Computed values

MgNi3Sc4 (Im-3m); PET-OMAD-S (machine-learned potential); direction-averaged CLTE at 300 K: 14.68 ppm/K; heat-capacity-weighted average of the mode Grüneisen parameters at 300 K: 1.749; molar heat capacity at constant pressure and 300 K: 191.28 J/(mol K); S_298.15: 269.92 J/(mol K)
Ba5Pd2AlO11 (Pnma); DFT (r2SCAN); distance to the convex hull: 15 meV per atom; cohesive energy per atom: 5.05 eV atom⁻¹; DOS(EF): 0.37 per eV per atom; band-structure Sommerfeld coefficient γ_band: 16.5 mJ/(mol K²); crystal density: 6.10 g cm⁻³
KRhUSe3 (No. 63); r²SCAN+rVV10; distance to the convex hull: 56 meV per atom; cohesive energy per atom: 4.68 eV atom⁻¹; DOS(EF): 0.38 per eV per atom; band-structure Sommerfeld coefficient γ_band: 5.34 mJ/(mol K²); crystal density: 6.85 g cm⁻³; formation energy with SOC: -1.215 eV atom⁻¹
delafossite PdCoO2 (No. 166), +3% shear strain between [1-100] and [0001]; PBEsol+DMFT; Sommerfeld constant: 1.444 mJ/(mol K²); vs lab value: unstrained PdCoO2 (R-3m): Sommerfeld coefficient = 1.28 mJ/(mol K²)
amorphous ZrIrCuTa alloy (atomic ratio Zr:Ir:Cu:Ta = 36:26:21:17); DFT (r2SCAN) (remark: a learned potential made the glass); vibrational entropy S_vib at 300 K: 4.69 k_B per atom; zero-point energy (ZPE): 25.2 meV per atom
SrTiIr (P4/nmm); DFT (r2SCAN); distance to the convex hull: 61 meV per atom; cohesive energy per atom: 5.11 eV atom⁻¹; DOS(EF): 1.10 per eV per atom; band-structure Sommerfeld coefficient γ_band: 7.80 mJ/(mol K²); crystal density: 7.02 g cm⁻³; formation energy with SOC: -0.575 eV atom⁻¹
Co2Se3 (0001) (No. 167), 5.2 Å film; PBEsol+DMFT; Sommerfeld constant: 17.855 mJ/(mol K²)
Pd3Pt2Au2 (P-1); DFT (r2SCAN); distance to the convex hull: 63 meV per atom; cohesive energy per atom: 4.37 eV atom⁻¹; DOS(EF): 1.23 per eV per atom; band-structure Sommerfeld coefficient γ_band: 20.30 mJ/(mol K²); crystal density: 16.64 g cm⁻³; formation energy with SOC: -0.029 eV atom⁻¹
a-GeTeSe (atomic ratio Ge:Te:Se = 21:50:29); r²SCAN+rVV10 (remark: a learned potential made the glass); vibrational entropy S_vib at 300 K: 5.52 k_B per atom; zero-point energy (ZPE): 22.5 meV per atom
Ni3In7 (No. 229); DFT (r2SCAN); distance to the convex hull: 0.0 meV per atom; cohesive energy per atom: 3.26 eV atom⁻¹; DOS(EF): 0.21 per eV per atom; band-structure Sommerfeld coefficient γ_band: 5.0 mJ/(mol K²); crystal density: 8.39 g cm⁻³
LaNdNi4Ge2Sb2 (No. 74); PBEsol+DMFT; Sommerfeld constant: 13.96 mJ/(mol K²)
Mg14HfNb (Amm2); DFT (r2SCAN); distance to the convex hull: 97 meV per atom; cohesive energy per atom: 2.20 eV atom⁻¹; DOS(EF): 0.51 per eV per atom; band-structure Sommerfeld coefficient γ_band: 19.4 mJ/(mol K²); crystal density: 2.90 g cm⁻³; formation energy with SOC: 0.096 eV atom⁻¹